When monoclinic HgZn₂Te₃ [Cc, no. 9] is calculated with r²SCAN, the volume is 30.6 Å³/atom.
We ran r²SCAN+D3(BJ)+SOC on cubic SrAg₅ [F-43m, no. 216] (at 0.5 GPa) and found that its volume is 20.2 Å³/atom. Measurements on SrAg5 (P6/mmm) at ambient pressure find a volume of 21.47 Å³/atom (diffraction).
We ran PBEsol+D3(BJ) on Cs3TlF4 [R3m] (+2% biaxial strain in the (0001) plane) and found that its volume is 24.9 Å³/atom.
We ran r²SCAN on tetragonal Hf₂Zr₂O [P4/mmm, no. 123] and found that its volume is 18.5 Å³/atom.
When tetragonal Sr₂Zn₄InGe₃ [P-4m2, no. 115] is calculated with r²SCAN, the volume is 21.0 Å³/atom.
When orthorhombic BaMg₂O₃ [Immm, no. 71] is calculated with MS1, the volume is 13.3 Å³/atom.
When B2 ScAl [Pm-3m] is calculated with r²SCAN, the volume is 19.1 Å³/atom.
When tetragonal Ba₂Ag₄Sn₃Sb [P-4m2, no. 115] is calculated with r²SCAN, the volume is 27.1 Å³/atom.